DFT results

Calculations on Bi1 O5 Rb1 Sr2 in Immm, No. 71 with r2SCAN+rVV10 yield a bulk modulus K of 91 GPa. With r2SCAN+rVV10, we obtain for In2 K2 Te3 in C2/m, No. 12 a K 3p electron count per atom (filled states) of 6.0, a DOS-weighted average of E − E_VBM over occupied K 3p states of -14.05 eV, an In 5s electron count per atom (filled states) of 1.2, a DOS-weighted average of E − E_VBM over occupied In 5s states of -5.47 eV, an In 5p electron count per atom (filled states) of 1.8 and a Te 5s electron count per atom (filled states) of 1.7. Calculations on Fe15 Pd1 in Pm-3m, No. 221 with r2SCAN yield a Fe 3d electron count per atom (filled states) of 6.8, a Fe 3d-band center vs. E_F (occupied states) of -2.39 eV, a Pd 4d electron count per atom (filled states) of 9.2 and a Pd 4d-band center vs. E_F (occupied states) of -4.14 eV. Calculations on Ca2V2O7 in P-1 (-1.5% uniaxial strain along [010]) with PBEsol yield a lowest zone-centre optic mode frequency (negative when imaginary) of 59.08 cm⁻¹, a mean high-frequency relative permittivity of 4.107 and a static refractive index n(0) averaged over directions of 2.027. With r2SCAN, we obtain for Au2 In1 O6 Sc1 in P2/m, No. 10 (remark: doubtful) a mean high-frequency relative permittivity of 6.279 and a static refractive index n(0) averaged over directions of 2.506. Calculations on Bi1 Ga1 Te1 in Pm, No. 6 with r2SCAN+rVV10 yield an elastic constant C11 of 50.7 GPa, an elastic constant C12 of 17.2 GPa, an elastic constant C13 of 8.2 GPa, an elastic constant C22 of 67.6 GPa, an elastic constant C23 of 10.1 GPa and an elastic constant C33 of 28.1 GPa. Calculations on a neutral oxygen monovacancy (V_O) in Fe4 In2 Na1 O12 Sb1 in Pmma, No. 51 with r2SCAN+U yield a neutral vacancy formation energy E_f for the highest-electronegativity element of 3.30 eV and a change in net magnetic moment per vacancy of 0.00 Bohr magnetons. Calculations on Fr2 Hg1 Po2 in C2/m, No. 12 with r2SCAN+rVV10 yield a principal component of the electric field gradient at the francium site of 21.0 ×10²¹ V/m², a francium electric field gradient (EFG) asymmetry parameter of 0.22, a principal component of the electric field gradient at the polonium site of 118 ×10²¹ V/m² and a polonium electric field gradient (EFG) asymmetry parameter of 0.12. Calculations on ordered Hf0.5Ti0.5SeTe in P3m1, No. 156 with r2SCAN+rVV10 (remark: without LO-TO splitting) yield a top zone-centre optical mode of 283 cm⁻¹. With rev-vdW-DF2, we obtain for Pt1 S2 Te2 V1 in P2/m, No. 10 a D_calc of 7.014 g/cm3, an average nearest-neighbor distance of 2.501 Å, a cell length a of 6.031 Å, a lattice constant b of 3.377 Å, a unit cell dimension c of 6.595 Å and a ∠(a, c) of the conventional cell of 94.75 deg. Calculations on Co5 Ni1 Pt2 in R3m, No. 160 with PET-OMat-S (machine-learned potential) (remark: without LO-TO splitting) yield a top zone-centre optical mode of 276 cm⁻¹. With r2SCAN, we obtain for K2 O5 Se2 in P1, No. 1 an E_above_hull of 39 meV/atom, an E_coh per atom of 3.66 eV/atom and a D_calc of 2.82 g/cm3. With LAK, we obtain for wurtzite MgTe in P6_3mc, No. 186 an average volume per atom of 34.7 Å3/atom. When it is measured, the volume is 32.42 Å³/atom (diffraction). Calculations on C12H14Cu3N16O6 in P-1 with r2SCAN+rVV10 yield a magnetic moment per atom of 0.06 μB per atom. With HSE06, we obtain for Fe1 Nb1 Te3 in P2_1/m, No. 11 a theoretical direct gap E_g^dir of 0.46 eV. With HSE06, we obtain for p-type transport in Cu1 Pb1 Tb1 in P6_3mc, No. 186 a 300 K Seebeck coefficient when doped to 1e+18 carriers per cubic centimeter of -11 μV K⁻¹, a 300 K Seebeck coefficient when doped to 1e+19 carriers per cubic centimeter of -11 μV K⁻¹, a 300 K Seebeck coefficient when doped to 1e+20 carriers per cubic centimeter of -11 μV K⁻¹ and a 300 K Seebeck coefficient when doped to 1e+21 carriers per cubic centimeter of 1 μV K⁻¹. Calculations on a Co1 Ru9 Tc3(100) slab in Pm, No. 6 with r2SCAN yield a surface energy per unit area of 2.32 J m⁻². With r2SCAN, we obtain for phosphorus substituting for arsenic (P_As) in As1 Y1 Zr1 in P4/nmm, No. 129 (1 of 8 replaced) a substitution energy of -0.08 eV. Calculations on Ca1 Ru1 Si2 in P4/mmm, No. 123 with HSE06 yield an elastic stiffness c13 of 78.41 GPa, an elastic stiffness c33 of 215.9 GPa, an elastic stiffness c44 of 71.17 GPa, a Hill-averaged Poisson ratio of 0.247, a longitudinal wave speed c_L in a polycrystal of 6.588 km s⁻¹ and a transverse wave speed c_T in a polycrystalline solid of 3.820 km s⁻¹. With r2SCAN+rVV10 shifted to the HSE06 gap, we obtain for K2ScPuTe4 in P2/m a refractive index at 589 nm normal to the ab plane of 2.57, a refractive index at 589 nm for light polarized along b of 2.88 and an index of refraction along a at a wavelength of 589 nm of 3.08. With r2SCAN+rVV10, we obtain for Cs2KSn2Cl7 in I4/mmm an E_above_hull of 73 meV/atom, an E_coh per atom of 3.29 eV/atom, a D_calc of 3.14 g/cm3 and a ΔH_f (incl. SOC) of -1.740 eV/atom. With r2SCAN, we obtain for Sn3 Sr5 in I4/mcm, No. 140 a Sr 4d partial density of states at the Fermi level per eV per Sr atom of 0.11, a Sn 5s partial density of states at the Fermi level per eV per Sn atom of 0.002 and a Sn 5p partial density of states at the Fermi level per eV per Sn atom of 0.25. With r2SCAN+rVV10, we obtain for stibnite (Sb2S3) (ε_[001] = +0.75%, uniaxial) a theoretical min. direct gap of 1.562 eV. When unstrained Sb2S3 (Pnma) is measured, the smallest direct gap is 1.72 eV (single crystal, direct, optical absorption). With r2SCAN, we obtain for YNi2Ge in R-3m an average volume per atom of 16.5 Å3/atom.